Simulation summary

[PBEsol] TaAl2 [Pnma, No. 62]: V/N = 16.0 Å^3/atom
[r2SCAN] La2Al3Si [Pmm2, No. 25]: V/N = 24.4 Å^3/atom
[r²SCAN+U] Cs2KFeF6 double perovskite: V/N = 18.5 Å^3/atom
[r2SCAN] Pd2ZnBi [P4/mmm, No. 123]: V/N = 17.6 Å^3/atom
[r²SCAN+U] PaPu2F12 [C2/m, No. 12]: V/N = 15.4 Å^3/atom
[r²SCAN+SOC] HfZr2N2 [Immm, No. 71]: V/N = 14.4 Å^3/atom
[LDA] Ge5Si3 [Cm], -1% biaxial strain in the (010) plane: V/N = 21.1 Å^3/atom
[r2SCAN] LaMnSbO [P4/nmm, No. 129]: V/N = 21.7 Å^3/atom
[r²SCAN+rVV10] KB5O6(OH)4·2H2O [Aea2, No. 41]: V/N = 10.3 Å^3/atom
[r²SCAN+rVV10] C20H31N8O11V3Zn2 [P1, No. 1]: V/N = 9.4 Å^3/atom
[r²SCAN+rVV10] CePuH2I4 [P-6m2]: V/N = 28.4 Å^3/atom
[HSE06] Sr4CaO5 [I4/m]: V/N = 16.5 Å^3/atom
[r2SCAN] Cr3CN2 [Immm, No. 71]: V/N = 8.9 Å^3/atom
[rigid-ion Morse (force field)] SrTiSi2O7 [Cmcm]: V/N = 12.3 Å^3/atom
[r2SCAN] La4FeSb2S10 [Pbcm, No. 57]: V/N = 22.8 Å^3/atom [experimental value: volume = 22.43 Å³/atom (293 K, diffraction)]
[r²SCAN+U] BaLaMnO4 [Pnma, No. 62]: V/N = 14.7 Å^3/atom
[r2SCAN] Cr2MnGe [I-4m2]: V/N = 13.7 Å^3/atom
[r2SCAN] Ca6Si2NH [P21/c, No. 14]: V/N = 22.1 Å^3/atom
[PET-OMAD-S (machine-learned potential)] LaZnGe [P63/mmc]: V/N = 22.4 Å^3/atom
[r2SCAN] CuHgSeCl [Pbam, No. 55]: V/N = 24.0 Å^3/atom [experimental value: volume = 23.54 Å³/atom (diffraction)]
[r²SCAN+SOC] LaPdAgGa2 [I-4m2, No. 119]: V/N = 20.4 Å^3/atom
[r2SCAN] Ba2BiAsO6 [Fm-3m]: V/N = 14.5 Å^3/atom
[r²SCAN+rVV10] RuPt5 [Cmmm, No. 65]: V/N = 14.8 Å^3/atom
[r²SCAN+D4] Bi2GeSe4 [R-3m, No. 166]: V/N = 27.4 Å^3/atom
[r²SCAN+D3(BJ)-ATM] AuSnAs [C2, No. 5]: V/N = 24.6 Å^3/atom
[MS2] TiRu2Sb [P4/mmm, No. 123]: V/N = 15.3 Å^3/atom
[MACE-MPA-0 (machine-learned potential)] Ru5InAl4 [P4/mmm]: V/N = 14.3 Å^3/atom
[HSE06] SrTaPt [P4/nmm]: V/N = 25.7 Å^3/atom
[r²SCAN+rVV10] Cu2SnS3 [Cc]: V/N = 19.7 Å^3/atom [experimental value: volume = 20.06 Å³/atom (293 K, diffraction)]
[r2SCAN] SrMn4Sb12 [Im-3]: V/N = 26.3 Å^3/atom
[r2SCAN] ordered BaIn0.5Ga1.5Al2 [P-4m2, No. 115]: V/N = 23.6 Å^3/atom
[PET-OMat-S (machine-learned potential)] hcp cobalt [P63/mmc, No. 194]: V/N = 10.8 Å^3/atom [experimental value: volume = 11.08 Å³/atom (diffraction)]